crystal  space group  case  method  remark  result  experimental value
C10H6N4O4  Fmmm  at a pressure of 1 GPa  r²SCAN+D3(BJ)  -  average volume per atom 9.0 Å³ per atom  C10H6N4O4 (Fmmm) at ambient pressure: volume = 9.86 Å³/atom (293 K, diffraction)
Hg1 Te5 Th6  P4/mmm  -  r²SCAN+rVV10  -  ρ_calc 10.91 g/cm^3; energy relative to the most stable decomposition products 36 meV atom⁻¹; E_coh 5.36 eV atom⁻¹; density of states at the Fermi energy 0.60 per eV per atom  -
Ga16 Ir7 Zr6  Fm-3m  -  r²SCAN  -  formation energy from the elements -0.67 eV atom⁻¹  -
Ga5 W2  P4/mbm  -  r²SCAN  -  total DOS at the Fermi energy calculated with SOC 0.42 per eV per atom  -
Rh1 Si1 Y1 Zn1  P4/nmm  -  r²SCAN  -  formation energy from the elements -0.68 eV atom⁻¹  -
Ga4 Pd1 Rh3  Pmmm  -  r²SCAN  -  mean Bader charge on rhodium atoms -0.66 e; mean Bader charge on palladium atoms -0.55 e; mean Bader charge on gallium atoms 0.63 e  -
Ba2ZnBi2  Ibam  Zn vacancy, in the growth that favours it most  r²SCAN+rVV10 with HSE06 band edges  -  defect formation enthalpy with the Fermi energy at midgap 0.16 eV  -
As1 Mn1 S4  -  Sn_{As} defect in a sheet, site fraction 1/6  HISS  -  work function 5.84 eV  -
(001) Ge2 La1 Pd2 surface  I4/mmm  slab: large  RPBE  -  energy of hydrogen adsorption with the revised Perdew–Burke–Ernzerhof (RPBE) functional -0.063 eV  -
Mo2 O6 Ti1 V1  R3  +1% strain applied along the [0001] axis  PBEsol  doubtful  average volume per atom 10.2 Å³ per atom  -
silver metasilicate  P212121  O_{i} defect, at the chemical potentials of the host's decomposition phases  r²SCAN with HSE06 band edges  -  ΔE_f(q = -2) with the Fermi energy at the VBM 5.14 eV  -
Cu1 Hf4 Pd1  Cmmm  -  r²SCAN  -  total DOS at the Fermi energy calculated with SOC 0.62 per eV per atom  -
(100) Ag2 Al2 Co1 surface  I4mm  11.8-Å-thick slab  r²SCAN+rVV10  -  work function 4.27 eV  -
Ge1 In2 Se1  I-42d  Ge_{Se} defect  r²SCAN+rVV10 with HSE06 band edges  -  no. of unpaired electrons for defect charge -1 1  -
Na2PtH6  Fm-3m  Na vacancy, in equilibrium with the phases into which the crystal would decompose  r²SCAN with HSE06 band edges  further charges may be stable  ΔE_f(q = +1) with the Fermi energy at the VBM 1.29 eV; ΔE_f(q = 0) with the Fermi energy at the VBM 2.99 eV; ΔE_f(q = -1) with the Fermi energy at the VBM 5.02 eV  -
B1 magnesium selenide  -  -  r²SCAN  -  calculated lowest direct bandgap 3.43 eV  MgSe (zincblende, F-43m): band gap = 4.0 eV
Cd1 O2 Zn1  P3m1  -  r²SCAN+D4  -  average volume per atom 13.8 Å³ per atom  -
alpha-Al2O3  R-3c  Ti on Al's site next to Y on Al's site  HSE06  -  binding energy E_b for Ti_{Al}^{+} + Y_{Al}^{+} -> (Ti_{Al}-Y_{Al})^{2+} (> 0 is attractive) -0.09 eV; binding energy E_b for Ti_{Al}^{+} + Y_{Al}^{0} -> (Ti_{Al}-Y_{Al})^{+} (> 0 is attractive) 0.19 eV; binding energy E_b for Ti_{Al}^{0} + Y_{Al}^{0} -> (Ti_{Al}-Y_{Al})^{0} (> 0 is attractive) 0.08 eV; binding energy E_b for Ti_{Al}^{-} + Y_{Al}^{0} -> (Ti_{Al}-Y_{Al})^{-} (> 0 is attractive) 0.29 eV; binding energy E_b for Ti_{Al}^{-} + Y_{Al}^{0} + e⁻ -> (Ti_{Al}-Y_{Al})^{2-} (> 0 is attractive) 0.41 eV  -
C7H8S  P21/c  -  r²SCAN+rVV10  -  single-crystal elastic constant C44 3.8 GPa; single-crystal elastic constant C55 8.5 GPa; single-crystal elastic constant C66 5.8 GPa; single-crystal elastic constant C15 0.0 GPa; single-crystal elastic constant C25 -0.7 GPa; single-crystal elastic constant C35 -2.2 GPa  -
Cu3Au3Ga2  R32  -  r²SCAN  -  average Bader volume per Cu atom 12.1 Å³; average Bader volume per Au atom 19.3 Å³; average Bader volume per Ga atom 12.9 Å³  -
HfPt9In2  P4/mmm  -  r²SCAN  -  single-crystal elastic constant C11 311 GPa; single-crystal elastic constant C12 183 GPa; single-crystal elastic constant C13 186 GPa; single-crystal elastic constant C33 306 GPa; single-crystal elastic constant C44 96.2 GPa; single-crystal elastic constant C66 99.8 GPa  -
Sb1 Ti3  Cmcm  -  r²SCAN  -  net magnetic moment μ 0.00 μB per atom  -
CuAl2-type iron digermanide  -  +1.5% strain applied along the [001] axis  r²SCAN  -  net magnetic moment μ 0.57 μB per atom  -
Mg1 O6 V3  P1  -  r²SCAN+U  -  linear pressure coefficient of E_g -48.4 meV/GPa; calculated band-gap deformation potential dE_g/d ln V 3.51 eV; calculated volume deformation potential of the minimum direct band gap 3.23 eV; log-log slope of magnetic moment versus volume 0.19; B 72.5 GPa  -